First-principles data

r²SCAN predicts that the strontium calcium iridium oxide Sr$_{2}$CaIrO$_{6}$ (I4/m, tetragonal) has an electron density-of-states effective mass of 1.7 m0, a 300 K effective density of conduction-band states N$_{C}$ of 5.5e+19 per cm³, an energy of the next same-spin conduction band above the lowest conduction band of 0.37 eV, a hole mass of 4.8 m0, a density-of-states mass m$_{d}$* for holes of 7.5 m0 and a valence band effective density of states N$_{v}$ at 300 K of 5.1e+20 per cm³.

HSE06 + spin-orbit coupling gives n-type conduction in zirconium tin oxide Zr$_{3}$SnO$_{8}$ (P$\bar{4}$3m, cubic) a 300 K Seebeck coefficient when doped to 1e+18 carriers per cubic centimeter of -639 uV/K, a 300 K Seebeck coefficient when doped to 1e+19 carriers per cubic centimeter of -442 uV/K, a 300 K Seebeck coefficient when doped to 1e+20 carriers per cubic centimeter of -252 uV/K and a 300 K Seebeck coefficient when doped to 1e+21 carriers per cubic centimeter of -112 uV/K.

r2SCAN+rVV10 predicts that the Si-terminated Mo$_{5}$Si$_{3}$(110)–Zn(0001) interface has an interfacial work of separation of 1.79 J/m², a work of adhesion (lesser of the work of separation and twice the metal surface energy) of 1.15 J/m², a wetting angle θ of 0 degrees and an interfacial distance of 1.96 Å.

r²SCAN gives Al$_{5}$Sb$_{3}$Te$_{3}$ (Pmm2, orthorhombic) (remark: signs depend on the cell's orientation) a second harmonic generation (SHG) coefficient d$_{31}$ of 49.3 pm/V, a second harmonic generation (SHG) coefficient d$_{32}$ of -45.5 pm/V and a second harmonic generation (SHG) coefficient d$_{33}$ of 13.0 pm/V.

PET-OMat-S (machine-learned potential) predicts that the titanium zirconium bismuth antimonide Ti$_{2}$Zr$_{2}$BiSb (Cmcm, orthorhombic) has a B$_{0}$ of 89 GPa.

HSE06 predicts that barite-type barium manganate(VI) has a theoretical E$_{g}$ (direct) of 1.85 eV.

r2SCAN + spin-orbit coupling gives 1T-platinum(IV) selenide (remark: The undoped crystal's own electrons and holes change the coefficient by 10 μV/K or more up to 10²⁰ per cm³ at 300 K, up to 10²⁰ at 600 K and up to 10²¹ at 900 K, and the second set's often at heavier doping and lower temperature too. Those values, of which some even have their sign reversed, hang on the overlap, and on giving electrons and holes the same relaxation time. r2SCAN can close a real gap. HSE06 gives these bands no gap) a σ$_{a}$/τ (undoped, 300 K) of 12 ×10¹⁸ per Ω m s, a σ$_{a}$/τ (undoped, 600 K) of 19 ×10¹⁸ per Ω m s, a σ$_{a}$/τ (undoped, 900 K) of 30 ×10¹⁸ per Ω m s, a σ$_{c}$/τ (undoped, 300 K) of 18 ×10¹⁸ per Ω m s, a σ$_{c}$/τ (undoped, 600 K) of 25 ×10¹⁸ per Ω m s and a σ$_{c}$/τ (undoped, 900 K) of 36 ×10¹⁸ per Ω m s.

r²SCAN gives the (110) surface of Cu6MgO8 (Fm-3m) a surface energy σ of 0.98 J/m².

r²SCAN predicts that K$_{3}$Ti(O$_{2}$)$_{2}$F$_{3}$ (Cmcm, orthorhombic) has a B$_{0}$ of 40 GPa.

r2SCAN+rVV10 gives C2H6BiN9OS (P-1) a theoretical energy gap of 3.09 eV.

r2SCAN+rVV10 gives the potassium magnesium zinc selenide K$_{2}$MgZn$_{2}$Se$_{4}$ (C2/m, monoclinic) an electron band mass of 0.24 m0.

r2SCAN+rVV10 gives C$_{5}$H$_{16}$Cl$_{2}$O$_{9}$P$_{2}$Zn (P$\bar{1}$, triclinic) a Zn 3d PDOS per atom integrated over occupied states of 10, a band center ε_3d − E$_{VBM}$ of occupied Zn states of -3.25 eV, a H 1s PDOS per atom integrated over occupied states of 0.6, a band center ε_1s − E$_{VBM}$ of occupied H states of -4.67 eV, a C 2p PDOS per atom integrated over occupied states of 3.0 and a band center ε_2p − E$_{VBM}$ of occupied C states of -4.02 eV.

r²SCAN predicts that Ca$_{2}$CuGa$_{2}$ intermetallic (C2/m, monoclinic) has a 46 component of the elastic stiffness tensor in Voigt notation of 4.0 GPa.

MACE-MPA-0 (machine-learned potential) gives the calcium manganese gallium germanide Ca$_{3}$MnGa$_{3}$Ge$_{2}$ (P$\bar{6}$2m, hexagonal) a lowest zone-center optical phonon frequency (negative if imaginary) of 79.25 cm^-1.

HSE06 predicts that CsCl-type ruthenium monoaluminide has a cell parameter a of 2.972 Å. As measured, it has a = 2.992 Å (diffraction).

r²SCAN predicts that ZrTi$_{2}$Ga$_{2}$ intermetallic (P4/mbm, tetragonal) has a logarithmic derivative of the magnetic moment with respect to volume of 3.80 and a hydrostatic bulk modulus of 112 GPa.

r2SCAN+rVV10 shifted to the HSE06 gap predicts that the lead mercury bromide Pb$_{4}$HgBr$_{8}$ (C2/m, monoclinic) has a refractive index in the long-wavelength limit of 2.19, a high-frequency dielectric constant of 4.82, a refractive index n (λ = 589 nm) of 2.32, a birefringence in the long-wavelength limit of 0.052, a double refraction for 589 nm light of 0.061 and a direct absorption onset at α = 1 μm⁻¹ of 2.91 eV.

HSE06 gives Pr$_{2}$Zr$_{2}$O$_{5}$S$_{2}$ (I4/mmm, tetragonal) (-1.5% biaxial strain in the (001) plane) a net magnetic moment μ of 0.36 Bohr magnetons per atom.

r²SCAN gives the Si 2p level in high-temperature barium metasilicate (reference: silicon, in space group 227) a core-level binding energy referenced to the VBM of 99.22 eV, a core-level ΔE$_{b}$ of 0.43 eV, a core-level shift excluding final-state screening of -1.85 eV and a final-state screening contribution to the chemical shift of 2.29 eV.

r2SCAN+rVV10 predicts that Y$_{3}$Te$_{2}$Se (C2/m, monoclinic) has a free-carrier plasma energy without interband screening of 2.80 eV, a minimum unscreened plasma energy over polarizations of 1.95 eV, a lowest plasmon energy ħω_pl of 16.06 eV, a localized surface plasmon resonance quality factor −ε$_{1}$/ε$_{2}$ at 633 nm of 0.69, a percentage of solar radiation absorbed by an opaque slab of 47 % and a visible light transmittance of a 10 nm film of 64 %.

r²SCAN predicts that LuBi(BO3)2 (R-3) has an E(VB) − E(VB−1) of 0.68 eV.

GGA-PBEsol predicts that CrMn$_{2}$Al$_{5}$ intermetallic (I4/mmm, tetragonal) has an atomic volume of 13.5 A^3/atom.

r2SCAN+rVV10 predicts that PbMo$_{2}$O$_{5}$(SeO$_{3}$)$_{2}$ (P$\bar{1}$, triclinic) has a density-of-states mass m$_{d}$* for holes of 4.3 m0, a valence band effective density of states N$_{v}$ at 300 K of 2.2e+20 per cm³ and an E(VB) − E(VB−1) of 0.24 eV.

r2SCAN+D4 predicts that YSbS$_{3}$ (P2$_{1}$/m, monoclinic) has a volumetric mass density of 4.43 g/cm³.

r2SCAN+D3 gives defect stannite HgIn$_{2}$Te$_{4}$ a high-frequency dielectric constant of 9.78. In experiments on it, the electronic permittivity is 8.53 (defect stannite, single crystal, along c, 300 K, infrared reflectivity).

r²SCAN predicts that MnCo$_{2}$ intermetallic (I4/mmm, tetragonal) has a net magnetic moment μ of 2.37 Bohr magnetons per atom.

r2SCAN+U predicts that barbosalite (Fe$_{3}$(PO$_{4}$)$_{2}$(OH)$_{2}$) has a logarithmic derivative of the magnetic moment with respect to volume of 0.03 and a hydrostatic bulk modulus of 102 GPa.

MACE-MPA-0 (machine-learned potential) gives Fe3Ni (Cmmm) a B$_{0}$ of 194 GPa.

r²SCAN gives Y$_{4}$GeS$_{3}$ (R$\bar{3}$m, rhombohedral) (remark: metallic, and in good metals electrons carry most of the heat) a K/G of 1.60, a longitudinal sound velocity v$_{L}$ of 5.64 km s⁻¹, a transverse sound velocity of 3.29 km s⁻¹, an average sound speed v$_{avg}$ of 3.65 km s⁻¹, a Debye temperature of 386 K and a minimum lattice thermal conductivity of 0.86 W/m·K.

r²SCAN gives the lanthanum yttrium gold silicide LaYAuSi$_{3}$ (Fmmm, orthorhombic) a λ at the reflectance dip of 440 nm and a reflectivity at the bottom of the spectral dip of 44 %.

r²SCAN predicts that K2CaHfSe4 (P2/m) has a hole eff. mass (directional harmonic avg.) of 0.473 m0.

MACE-MPA-0 (machine-learned potential) predicts that BaMgZn$_{2}$Al$_{2}$ intermetallic (P$\bar{3}$m1, trigonal) has an elastic constant C$_{44}$ of 16.83 GPa, a ν$_{VRH}$ of 0.273, an aggregate compressional wave velocity V$_{P}$ of 4.148 km s⁻¹, a polycrystalline transverse sound velocity of 2.317 km s⁻¹ and an elastic-constant Debye temperature T$_{D}$ of 269.3 K.